When HgCr2Se4 (Fd-3m) is measured, the ordered moment is 3 μB (for Cr, 2 K, saturation magnetization per Cr ion). When HgCr$_{2}$Se$_{4}$ (Fd-3m, #227) is calculated with RPBE, the Cr spin moment is 2.92 μ_B.

When Cr$_{2}$AlC MAX phase (P6$_{3}$/mmc, #194) is calculated with BEEF-vdW, the Cr spin moment is 0.74 μ_B and the C spin moment is 0.04 μ_B.

When TlCr$_{5}$Se$_{8}$ (C2/m, #12) is calculated with r²SCAN+rVV10, the Cr spin moment is 2.92 μ_B.